First-principles data

| compound | symmetry | case | functional | remark | result | experiment |
|---|---|---|---|---|---|---|
| hexagonal Ag3HgAl2 | P-6m2 | - | DFT (r2SCAN) | - | density 9.12 g/cm³; energy above competing phases 46 meV/atom; cohesive energy 2.71 eV/atom; states at Fermi level 0.24 per eV per atom | - |
| ZrRhIrCu | Pmmm | - | DFT (r2SCAN) | - | states at Fermi level with spin-orbit coupling 0.86 per eV per atom; cohesive energy with spin-orbit coupling 5.90 eV/atom | - |
| cubic HfOsIrGa | F-43m | - | r²SCAN+rVV10 | - | net magnetic moment 0.00 μB/atom | - |
| (100)-oriented orthorhombic Ga2AlN2P surface | Imm2 | 8.5 Å thick | hybrid DFT (HSE06) | - | surface ionization energy 6.04 eV | - |
| Ag5Al6 | C2/m | - | DFT (r2SCAN) | - | mean Bader charge (Ag) -0.56 e; mean Bader charge (Al) 0.47 e | - |
| rhombohedral Cu2MgSn3S8 | R-3m | conduction-band electrons | HSE06 + spin-orbit coupling | - | Seebeck coefficient at 900 K (doping 1e+18 per cm³) -628 μV/K; Seebeck coefficient at 900 K (doping 1e+19 per cm³) -432 μV/K; Seebeck coefficient at 900 K (doping 1e+20 per cm³) -241 μV/K; Seebeck coefficient at 900 K (doping 1e+21 per cm³) -84 μV/K | - |
| (110)-oriented cubic ordered CdTe0.75Se0.25 surface | P-43m | Cd-terminated, with 2 Te beneath, from the bulk band edges | r²SCAN+rVV10 | - | surface electron affinity 4.61 eV | - |
| K3AcPu2O9 | P3m1 | - | DFT (r2SCAN) | - | energy above hull 67 meV/atom; cohesive energy 5.21 eV/atom; density 6.36 g/cm³; formation energy with spin-orbit coupling -2.734 eV/atom | - |
| La substituting for Ni at the NiSi2(001)/Si(001) interface | - | at a coverage of 1.69 × 10¹⁴ atoms cm⁻² | hybrid DFT (HSE06) | another sort of site lies lower; a lone dopant may differ; an idealized interface; the same calculation in r2SCAN failed its lab check | segregation energy (from the interior of NiSi2) -3.38 eV | - |
| monoclinic MoF5 | C2/m | - | HSE06+D3 | D3 may have made this false | lattice constant a 9.560 Å; lattice constant b 14.209 Å; lattice constant c 5.147 Å; cell angle β 95.53 degrees | a = 9.472, b = 14.12, c = 5.086 Å (single crystal, 100 K, single-crystal XRD, on the paper's own axes) |
| rhombohedral TiWC2 | R3m | - | DFT-PBEsol | - | elastic constant C33 698.9 GPa; elastic constant C44 234.5 GPa; Poisson's ratio (Hill average) 0.213; longitudinal speed of sound in a polycrystal 7.819 km/s; transverse speed of sound in a polycrystal 4.719 km/s; elastic Debye temperature 718.0 K | - |
| chalcopyrite CuGaSe2 | I-42d | silicon at the gallium position | r²SCAN with HSE06 band edges | further charges may be stable | transition level above valence band (+1/0) 1.34 eV; transition level below conduction band (+1/0) 0.01 eV | - |